compound, space group, case, functional, remark, result, measured
TiDySi, "P4/nmm, no. 129", -, r²SCAN, 4f moments left out, magnetic moment 0.15 μB per atom, -
orthorhombic YFO, -, on the r2SCAN+U structure, G₀W₀@r2SCAN+U with spin-orbit coupling, -, computed band-gap energy 3.81 eV, band gap 2.6 eV (n-type electrode)
Bi5Sn2Sr4, "P2/m, no. 10", -, r2SCAN+rVV10, -, compression modulus 39 GPa, -
C2H6BF4N5, "P-1, no. 2", -, r2SCAN+rVV10, -, mean Bader charge on carbon atoms 1.73 e; mean Bader charge on hydrogen atoms 0.51 e; mean Bader charge on boron atoms 2.52 e; mean Bader charge on nitrogen atoms -1.12 e; mean Bader charge on fluorine atoms -0.86 e, -
Bi12TiO20, I23, "interstitial H, in the growth that favours it most", r2SCAN with HSE06 band edges, -, formation energy ΔEf with the Fermi level at the center of the bandgap 0.21 eV, -
Ga3Cu2Y3, "Cmcm, no. 63", -, r²SCAN, -, ρλ figure of merit along the worst transport axis 35.6 ×10⁻¹⁶ Ω m², -
ζ-Zn13Mn, -, -, r²SCAN, -, elastic shear modulus 33.1 GPa; elastic modulus (E) 87.7 GPa; Poisson's ratio ν 0.33; volumetric mass density 7.44 g/cm3; B 81.6 GPa, -
NaTaO3/KTaxNb1−xO3 (x = 0.75) interface on Ba0.5Sr0.5TiO3(001), -, -, a dielectric-dependent hybrid with spin–orbit coupling, -, valence band offset of NaTaO3 with respect to KTa0.75Nb0.25O3 -0.069 eV; computed energy gap of NaTaO3 4.221 eV; computed energy gap of KTa0.75Nb0.25O3 3.500 eV, -
CaNi4Si4, I4/m, -, r²SCAN, -, Ca-3d N(EF) per eV per Ca atom 0.21; Ni-3d N(EF) per eV per Ni atom 0.13; Si-3p N(EF) per eV per Si atom 0.12, -
Pd3Na2O4, "Immm, no. 71", -, r²SCAN, -, density-of-states mass of conduction electrons 4.9 m_0; effective density of states at the conduction band edge at 300 K 2.7e+20 cm^-3; gap to the next-higher conduction band 0.72 eV; hole effective mass mh* 0.84 m_0; density of states effective mass of holes 2.7 m_0; valence band effective density of states Nv at 300 K 1.1e+20 cm^-3, -
TcNiI6, "P-31m, no. 162", -, r2SCAN+U+rVV10, -, NN Tc–I separation 2.73 Å; NN Ni–I separation 2.75 Å, -
Ba6AsS3Br2, "C2/m, no. 12", -, r2SCAN+rVV10, -, E_form -2.19 eV per atom, -
triiodoborane (BI3), "P63/m, no. 176", at 2 GPa, rVV10, -, volume 32.8 Å³ per atom, BI3 (P63/m) at ambient pressure: volume 38.96 Å³/atom (diffraction)
HgFe2Y3, "P4/mmm, no. 123", -, GGA-PBEsol, not the ground state, volume 20.6 Å³ per atom, -
MgHg3Te4, I-42m, holes, HSE06 with spin–orbit coupling, -, highest power factor normalised by the relaxation time at 900 K with a Seebeck coefficient of magnitude no less than 100 microvolts per K 29 ×10¹⁰ W/(m K² s), -
WCoLaNaO6, "P21, no. 4", at 300 K, r2SCAN+U, -, percentage ratio of third-order to harmonic forces under classical thermal sampling 16; percentage contribution of four-phonon processes to the scattering of heat-carrying phonons 6; coherence contribution to lattice thermal conductivity in percent 15, -
Ti10PdSb5, I422, -, r²SCAN, -, unscreened Drude plasma frequency ħω_p 1.88 eV; unscreened plasma energy (minimum over polarisation directions) 1.30 eV; energy of the lowest plasmon mode 17.65 eV; plasmonic FOM (−Re ε/Im ε) at 633 nm 0.02; absorptance averaged over the solar spectrum in the opaque limit 46 %; T_vis of a 10 nm film 36 %, -
Y13Gd3O24, "C2, no. 5", -, r²SCAN, -, elastic stiffness constant C11 238 GPa; elastic stiffness constant C12 111 GPa; elastic stiffness constant C13 92.4 GPa; elastic stiffness constant C22 219 GPa; elastic stiffness constant C23 112 GPa; elastic stiffness constant C33 239 GPa, -
ThPd3Cs2S6, "Fmmm, no. 69", -, r2SCAN+rVV10, -, average volume of cesium atoms by Bader partitioning 36.7 Å^3; average volume of palladium atoms by Bader partitioning 20.0 Å^3; average volume of thorium atoms by Bader partitioning 20.5 Å^3; average volume of sulfur atoms by Bader partitioning 27.6 Å^3, -
BiSr2GeS5, "Cmc21, no. 36", -, HSE, -, computed E_gap with SO coupling 0.00 eV, -
InAl4N2P3, R3m, "(11-20) surface, 7.3 Å film", HSE, -, average nearest-neighbor distance 2.056 Å; slab thickness between the outermost nuclei 6.367 Å; closest atom–atom distance 1.792 Å, -
CsZn4Sb3O12, R3, -, r²SCAN, -, density-of-states mass of conduction electrons 0.28 m_0; effective density of states at the conduction band edge at 300 K 3.7e+18 cm^-3; gap to the next-higher conduction band 2.85 eV; hole effective mass mh* 6.4 m_0; density of states effective mass of holes 16 m_0; valence band effective density of states Nv at 300 K 1.7e+21 cm^-3, -
RbTl2TiI6, P1, -, r2SCAN+U+rVV10, -, Curie transition temperature 1.1 K; T_ord (mean field) 1.4 K; θCW 1.4 K; bandwidth of the spin-wave dispersion 1.2 meV, -
SrMgCu, Immm, -, r²SCAN, -, volume 26.7 Å³ per atom, -
ScLa2Te2S2, "I4/mmm, no. 139", -, r2SCAN+rVV10, -, E_form -2.04 eV per atom, -
C10H10Br2Cl4CoN2, "P-1, no. 2", -, r2SCAN+rVV10, -, electric field gradient Vzz at Co -0.89 ×10²¹ V/m²; quadrupole asymmetry parameter for cobalt 0.40; unsigned quadrupole coupling constant (QCC) of Co 9.06 MHz; highest NQR transition frequency for Co 1.91 MHz, -
C28H14Cl2N4, "P-1, no. 2", -, r2SCAN with spin–orbit coupling, -, VB spin splitting 0.00 meV; valence-band spin-splitting strength αv 0.00 eV Å; conduction-electron spin splitting 0.00 meV; conduction band spin splitting parameter αc 0.00 eV Å, -
CrCu2Rb2S4, "P42/mcm, no. 132", -, r2SCAN with spin–orbit coupling, -, μ₀M_spin 0.11 T, -
Pd5Hf3, "P4/mmm, no. 123", -, r²SCAN, -, ε2 at 3 eV excluding the intraband (Drude) term 12; ε2 at 5 eV excluding the intraband (Drude) term 15, -
Ca2PI, R-3m, at 600 K, r2SCAN+rVV10, -, median heat-carrier MFP 4.3 nm; median vg (heat carriers) 2.3 km/s; median relaxation time of heat-carrying phonons 2.6 ps, -
Ba2ScAlTe5, Cmc21, at 600 K, r2SCAN+rVV10, -, phonon frequency at which cumulative κ_lat reaches 50% of the total 33 cm^-1; phonon frequency at which cumulative κ_lat reaches 90% of the total 95 cm^-1, -
Zn4SrBa3, "P4/mmm, no. 123", -, r²SCAN, -, electric field gradient Vzz at Sr 2.07 ×10²¹ V/m²; quadrupole asymmetry parameter for strontium 0.00; unsigned quadrupole coupling constant (QCC) of Sr 15.3 MHz; highest NQR transition frequency for Sr 2.54 MHz, -